Compound; Symmetry; System; Theory; Remark; Result; observed
TaPd2; Immm; -; vdW-DF3-opt1; -; mean atomic volume 15.4 Å^3/atom; volume = 15.36 Å³/atom (diffraction)
caesium lithium tungstate (CsLiWO4); Cc, No. 9; -; r²SCAN shifted to the HSE06 gap; -; "energy at which direct absorption first reaches 1 per micrometre 6.70 eV; calculated optical absorption onset relative to E_g 0.43 eV; energy at which direct absorption first reaches 10 per micrometre 6.80 eV; linear absorption coefficient (direct transitions, 589 nm) 0.00 per μm; ideal PCE at 0.5 μm absorber thickness (direct transitions only) 0.0 %"; -
calcium thioaluminate (CaAl2S4); Fddd, No. 70; neutral missing calcium atom, site 8b at 0.12 0.12 0.62, Ca-rich; r2SCAN; -; change in net magnetisation 0.0 Bohr magnetons; -
NiSnF6; R-3, No. 148; -; PBEsol+U; without LO-TO splitting; highest-frequency Γ mode without LO–TO splitting 600 cm-1; -
Sc2HfCo2; C2/c, No. 15; -; r2SCAN; -; ρλ figure of merit along the worst transport axis 25.3 ×10⁻¹⁶ Ω m²; -
Sr2ZnSi; Amm2, No. 38; -; r2SCAN; -; "orbital-resolved DOS at E_F for Sr 4d (eV⁻¹ per Sr atom) 0.37; orbital-resolved DOS at E_F for Zn 3d (eV⁻¹ per Zn atom) 0.007; orbital-resolved DOS at E_F for Si 3p (eV⁻¹ per Si atom) 0.37"; -
GaAlSb2; I-42d, No. 122; at 300 K; r²SCAN+rVV10; -; "50% thermal conductivity accumulation frequency 33 cm-1; 90% thermal conductivity accumulation frequency 73 cm-1"; -
LaIrSiN; P4/nmm, No. 129; antimony-for-iridium substitution, 1 in 8; rev-vdW-DF2; doubtful: it includes the strain energy of another functional's geometry; substitution energy E_sub 4.06 eV; -
ZrHI3; Ima2, No. 46; -; r²SCAN+rVV10; -; mean atomic volume 42.0 Å^3/atom; -
AuIn3Ga3Ge2; P-62m, No. 189; -; r2SCAN; -; "L* value 92; color coordinate a* -1; colour coordinate b* 0.00; chroma (C*_ab) 1"; -
La2O3 (0001) [P-3m1]/Sr3GaN3 (0001) [P6_3/m] junction; -; -; r²SCAN+rVV10; -; "work of interfacial separation 1.00 J/m²; shortest film–substrate distance 2.23 angstrom; interfacial dipole energy 0.928 eV"; -
Fe4IrGa; P4/mmm; -; r2SCAN; -; "magnitude of m_s(Ir) with SOC 0.83 Bohr magnetons; total m_s (with SOC) 11.55 μB per formula unit"; -
CrAmS3; Pnma; -; HSE06; -; calculated minimum vertical gap between the valence and conduction bands 0.25 eV; -
SrMgZn2; Pnma, No. 62; -; r2SCAN; -; "mean Sr Bader volume 21.4 Å^3; mean Mg Bader volume 11.0 Å^3; mean Zn Bader volume 33.3 Å^3"; -
SrTa2F11; Ibam, No. 72; -; HSE06; -; calculated band gap in one spin channel 8.07 eV; -
Cr3Co2N; P4132; -; r²SCAN+SOC; -; spin magnetisation 0.92 T; -